According to HSE06, a sheet of Sb6Se2Te7 [C2/m] (1 layer) has a theoretical electronic band gap of 1.05 eV.
According to HSE06, As2 Cu1 Li3 Mn1 [Pmm2, orthorhombic] has a theoretical electronic band gap of 1.52 eV.
At the r2SCAN+U fit to orders, Monte Carlo level, As1 Fe2 Li1 O6 [Pmn21, orthorhombic] (transition: Néel) shows a T_N (fit to magnetic configurations) of 323 K.
At the optB86b-vdW level, PbHSeBr [C2/m] shows a density of 5.98 g cm⁻³ and an energy above the convex hull of competing phases of 55 meV per atom.
At the PBE level, AlN [F-43m] shows a volume per atom of 10.7 Å3/atom. Measurements on AlN (P63mc) find a volume of 10.43 Å³/atom (diffraction).
At the r²SCAN level, the (010) Cd2 Hg3 S3 Te3 Zn1 surface [Cm, monoclinic] (6.5 Å thick film) shows a γ_surf of 0.26 J m-2.
At the r2SCAN+rVV10 level, Au1 La1 O6 Se1 [C2/m, monoclinic] shows a density of 5.83 g cm⁻³ and an atomisation energy per atom of 4.57 eV atom⁻¹.
According to r²SCAN, Tb3Fe2N5 [Immm] (remark: 4f levels left out) has a theoretical electronic band gap of 0.34 eV.
According to LAK, hcp Re [P63/mmc] (at 6 GPa) has a volume per atom of 14.8 Å3/atom. In experiments on Re (P63/mmc) at ambient pressure, the volume is 14.71 Å³/atom (diffraction).
According to PW91, O4 Ti1 V1 [I-4m2, tetragonal] has a net spin moment of 0.16 μB per atom.
At the r²SCAN level, K2 P2 Ti1 [I-42d, tetragonal] shows a net spin moment of 0.00 μB per atom.
According to Boltzmann equation in PET-MAD, on a structure that the potential relaxed and DFT didn't, Br1 Cl1 Sr1 [Pnma, orthorhombic] (temperature: 300) has a coherence (tunnelling) conductivity normalised to total κ_L at 300 K (BTE, MLIP force constants) of 18 %, a proportion of heat-carrying phonon scattering due to 4-phonon interactions at 300 K (Peierls-Boltzmann equation, machine-learning force field) of 16 % and a MLIP-BTE mean free path Λ_50 at 50% thermal conductivity accumulation at 300 K of 6.7 nm.